[optB88-vdW] TaSnTiS₆ [R3], +1.6% (0001) biaxial strain: density of states within about 0.2 eV of the Fermi level = 0.212 states/eV per atom
[r2SCAN meta-GGA] Pb₂Si₂CGe₃ [Cmm2]: density of states within about 0.2 eV of the Fermi level = 0.344 states/eV per atom
[DFT-LDA] HgNi₂FeN [P4/mmm], fixed FeNi₂ZnN cell: density of states within about 0.2 eV of the Fermi level = 0.877 states/eV per atom, spin polarisation near the Fermi level = -24.43 %, largest spin moment on one atom = 1.649 μB
[DFT (PBEsol)] Ti₂Si [I4/mcm]: density of states within about 0.2 eV of the Fermi level = 0.510 states/eV per atom
[r2SCAN meta-GGA] AgCuCo₄ [P4/mmm]: density of states within about 0.2 eV of the Fermi level = 0.692 states/eV per atom, spin polarisation near the Fermi level = -65.10 %, largest spin moment on one atom = 1.894 μB
[r2SCAN meta-GGA] TaTi₂WC₄ [R3m], fixed WTi₂VC₄ cell: density of states within about 0.2 eV of the Fermi level = 0.299 states/eV per atom
[DFT (PBEsol)] MgGe₂ [R3̄m]: density of states within about 0.2 eV of the Fermi level = 0.266 states/eV per atom, mean Fermi velocity = 7.901 10⁵ m/s, Drude plasma energy (mean over directions) = 4.891 eV, Drude plasma energy (in the basal plane) = 4.175 eV, Drude plasma energy (along c) = 6.074 eV, resistivity times mean free path, ρλ (mean over directions) = 17.79 10⁻¹⁶ Ω m²
[DFT (PBEsol)] Cu₃PdPt [Imm2], fixed PtPdNi₃ cell: density of states within about 0.2 eV of the Fermi level = 0.546 states/eV per atom
[vdW-DF-cx] Zn₅CuIr₂ [I4/mmm] (remark: doubtful: the average over energy may be far from the value at the Fermi level itself, and can even change the other way): density of states within about 0.2 eV of the Fermi level = 0.360 states/eV per atom
[DFT-LDA] NaTiS₂ (sodium titanium disulfide) [P3̄m1], pressurized to 5 GPa: density of states within about 0.2 eV of the Fermi level = 0.562 states/eV per atom, mean Fermi velocity = 3.354 10⁵ m/s
[HSE06 hybrid DFT] Zn₄FeMn [P4/mmm]: density of states within about 0.2 eV of the Fermi level = 0.262 states/eV per atom, spin polarisation near the Fermi level = -22.07 %, shear modulus (Hill average) = 54.98 GPa, Young's modulus (Hill average) = 136.7 GPa, elastic constant C11 = 203.4 GPa, elastic constant C12 = 14.10 GPa
[r2SCAN meta-GGA] C15 Laves phase V₂Ta, +1.6% (111) biaxial strain: density of states within about 0.2 eV of the Fermi level = 1.432 states/eV per atom, energy relative to the unstrained cell = 2.667 meV/atom, mean in-plane stress, positive in tension = 2.683 GPa
[OFR2] TiPdPt [P63/mmc]: density of states within about 0.2 eV of the Fermi level = 0.750 states/eV per atom
[DFT (PBEsol)] AlBiSe [Cmc21]: density of states within about 0.2 eV of the Fermi level = 0.156 states/eV per atom
[vdW-DF] FeB₂ (iron diboride) [Pmmn]: density of states within about 0.2 eV of the Fermi level = 0.295 states/eV per atom
[DFT (PBEsol)] Mn₃W₅ [P4/mmm]: density of states within about 0.2 eV of the Fermi level = 1.208 states/eV per atom, spin polarisation near the Fermi level = 40.79 %, largest spin moment on one atom = 0.891 μB
[HSE06 hybrid DFT] SnZrSc₆O₂ [Cm]: density of states within about 0.2 eV of the Fermi level = 0.647 states/eV per atom
[N12] InRh₂Fe [P4/mmm], uniaxial strain ε = -3% along [100]: density of states within about 0.2 eV of the Fermi level = 0.862 states/eV per atom, mean Fermi velocity = 2.322 10⁵ m/s, spin polarisation near the Fermi level = -72.06 %, largest spin moment on one atom = 3.020 μB, energy relative to the unstrained cell = 2.339 meV/atom, uniaxial stress, positive in tension = -1.687 GPa
[DFT (PBEsol)] SnLaSe(100) surface [I4/mmm], 6.3 Å thin film: density of states within about 0.2 eV of the Fermi level = 0.613 states/eV per atom
[DFT (PBEsol)] TaGeSi [I4mm]: density of states within about 0.2 eV of the Fermi level = 0.275 states/eV per atom, mean Fermi velocity = 7.745 10⁵ m/s, Drude plasma energy (mean over directions) = 5.655 eV, Drude plasma energy (in the basal plane) = 6.033 eV, Drude plasma energy (along c) = 4.812 eV, resistivity times mean free path, ρλ (mean over directions) = 13.18 10⁻¹⁶ Ω m²
[HSE06 hybrid DFT] GaIn₃As₃P [P4/mmm], -2.4% (001) biaxial strain: density of states within about 0.2 eV of the Fermi level = 0.372 states/eV per atom
[r2SCAN meta-GGA] AlGaIr₄Mn₂ [P4/mmm]: density of states within about 0.2 eV of the Fermi level = 0.559 states/eV per atom, spin polarisation near the Fermi level = 86.98 %, largest spin moment on one atom = 3.785 μB, orbital moment of the most magnetic element = 0.075 μB
[BEEF-vdW] D03 GaMn₃ [Fm3̄m], pressurized to 4 GPa: density of states within about 0.2 eV of the Fermi level = 1.073 states/eV per atom, mean Fermi velocity = 1.456 10⁵ m/s, spin polarisation near the Fermi level = 47.39 %, largest spin moment on one atom = 2.592 μB [experiment: GaMn3 (I4/mmm) at ambient pressure: ordered moment 3 μB (powder, for Mn, neutron diffraction)]
[DFT (PBEsol)] Bi₂In₃Ca(001) surface [C2/c], 13.2 Å thin film: density of states within about 0.2 eV of the Fermi level = 0.439 states/eV per atom
[DFT (PBEsol)] InLaCuGa2 [I-4m2]: density of states within about 0.2 eV of the Fermi level = 0.268 states/eV per atom, shear modulus (Hill average) = 49.36 GPa, Young's modulus (Hill average) = 123.7 GPa, elastic constant C11 = 137.7 GPa, elastic constant C12 = 45.82 GPa, elastic constant C13 = 60.56 GPa
[HSEsol] δ-SnAu [P6₃/mmc], -2% (0001) biaxial strain: density of states within about 0.2 eV of the Fermi level = 0.300 states/eV per atom, mean Fermi velocity = 12.77 10⁵ m/s
[DFT-LDA] ZrHf₂Se₄Te₂ [P3̄m1], +1% (0001) biaxial strain: density of states within about 0.2 eV of the Fermi level = 0.170 states/eV per atom
[optB88-vdW] ThSi2-type yttrium disilicide [I4₁/amd], -1.5% (110) biaxial strain: density of states within about 0.2 eV of the Fermi level = 0.386 states/eV per atom, energy relative to the unstrained cell = 5.107 meV/atom, mean in-plane stress, positive in tension = -2.819 GPa
[DFT (PBEsol)] In₄CuSb₄S [R3m], fixed CdIn₄Sb₄S cell: density of states within about 0.2 eV of the Fermi level = 0.526 states/eV per atom
[TPSS] Ti5Ni3 [P4/mmm]: density of states within about 0.2 eV of the Fermi level = 1.074 states/eV per atom
[HSE06 hybrid DFT] La2Y2Ge2O [I4/mmm]: density of states within about 0.2 eV of the Fermi level = 0.763 states/eV per atom
[HSEsol] Ga₄CuIr₃La₂ [P4̄m2], +2% (110) biaxial strain: density of states within about 0.2 eV of the Fermi level = 0.550 states/eV per atom, energy relative to the unstrained cell = 3.648 meV/atom, mean in-plane stress, positive in tension = 1.440 GPa